Computed values

ordered TiSTe0.5Se0.5 [Pmc2_1] by SCAN+rVV10 -> electronic density of states near the Fermi level (within about 0.4 eV) 0.330 states/eV per atom
La2TeO6 [P321] by r²SCAN -> m_e* 1.10 m0
KInTe2 [R-3m] by r2SCAN+rVV10 -> calculated band gap 0.67 eV
Rb2CrH5 [P4/mmm] by r²SCAN -> V_zz(Rb) -7.16 ×10²¹ V/m², EFG asymmetry parameter η at the Rb site 0.69, size of the Rb NMR quadrupolar coupling C_Q 23.1 MHz, highest pure quadrupole resonance frequency of rubidium 12.4 MHz, V_zz(Cr) 9.38 ×10²¹ V/m², EFG asymmetry parameter η at the Cr site 0.00
InGaScAsS3 [Cm] by r²SCAN (remark: doubtful: two programs disagree under PBEsol) -> cell length a 13.90 Å
ReB2-type OsB2 by r²SCAN -> calculated band gap 0.00 eV; vs measured: OsB2 (Pmmn): band gap = 0 eV (a metal, no gap)
YSc2Al3N6 [P-3m1], neutral Sc-on-Y antisite, 48-atom cell by HSE -> calculated largest energy gap near the Fermi level 1.034 eV, calculated occupied-unoccupied gap 1.034 eV
BaCu [P6_3/mmc] by r2SCAN+rVV10 -> single-crystal elastic constant C11 41.3 GPa, single-crystal elastic constant C12 14.5 GPa, single-crystal elastic constant C13 8.9 GPa, single-crystal elastic constant C33 26.3 GPa, single-crystal elastic constant C44 3.1 GPa
Sn2S2SeTe [P3m1], +1% uniaxial strain along [1-100] by vdW-DF-cx -> electronic density of states near the Fermi level (within about 0.2 eV) 0.245 states/eV per atom, strain-induced change in total energy 0.436 meV atom⁻¹, uniaxial stress (tension positive) 0.604 GPa
Pu2O(PO4)2 [C222_1] by r2SCAN+U -> magnitude of m_s(Pu) with SOC 3.26 Bohr magnetons, total spin mag. moment incl. SO coupling 7.70 μB per formula unit
skutterudite LaRu4P12 by r²SCAN -> minimum P–P interatomic distance 2.29 Å, shortest Ru–P distance 2.36 Å, shortest La–P distance 3.12 Å
Ba3TaSb3O [Pnma] by r2SCAN+rVV10 -> net spin moment 0.00 μB per atom
melt-quenched amorphous S-Sb-Te (21 at.% Sb and 18 at.% Te, balance S) by r2SCAN+rVV10 (remark: a learned potential made the glass) -> specific mass 3.97 g/cm^3
Rh4Sn3Bi [Pm] by r²SCAN -> L* value 78, CIELAB red-green coordinate a* 0.00, CIELAB b* (+ yellow, − blue) 6, CIELAB chroma C* 6
F-43m InAs(110) on Pnma LaInO3(001) by r2SCAN+rVV10 with HSE06 band edges -> E_v(film) - E_v(substrate) 2.26 eV, E_c(film) - E_c(substrate) -1.79 eV
Tl2Zr2SnSe6 [C2/m] by r2SCAN+rVV10 -> E_form -1.08 eV atom⁻¹